Computed values

r2SCAN+rVV10 run on LaIrC (space group P4/mmm) finished: formation energy from the elements = -0.50 eV atom⁻¹
DFT-r2SCAN run on MnCrTe2 (space group P-3m1) finished: crystal density = 6.25 g/cc, crystal binding energy relative to isolated atoms = 3.23 eV atom⁻¹, DOS(E_F) = 0.42 per eV per atom
DFT-PBEsol run on ordered Mg0.125Zn0.125Hg0.75Se0.125S0.125Te0.75 (space group R3m) (remark: doubtful: the gap is so narrow that the bands may be crossed or inverted) finished: computed direct gap E_g,dir = 0.017 eV
DFT-PBEsol run on TiMoN (space group R3m) finished: orientation-averaged ρλ product = 11.29 10⁻¹⁶ Ω m², basal-plane ρλ = 11.36 10⁻¹⁶ Ω m², out-of-plane (c-axis) ρλ product = 11.16 10⁻¹⁶ Ω m², Hill-averaged Poisson ratio = 0.384
an optimally tuned hybrid run on KSi2N3 (space group Cmc2_1) finished: computed band gap = 5.86 eV
DFT-r2SCAN run on SrNiPd4Sb3 (space group Amm2), nonmagnetic calculation finished: formation energy from the elements = -0.59 eV atom⁻¹
DFT-PBEsol run on alpha-quartz SiO2 (space group P3121), +2.4% biaxial strain in the (0001) plane (remark: without LO-TO splitting) finished: highest Γ-point phonon frequency = 1148 1/cm; vs observed: unstrained SiO2 (P3221): highest zone-centre phonon = 1157 cm⁻¹ (1.5 K, infrared reflectivity fit)
DFT-PBE run on Pu2MgB2 (space group P-3m1) finished: formation energy from the elements = -0.25 eV atom⁻¹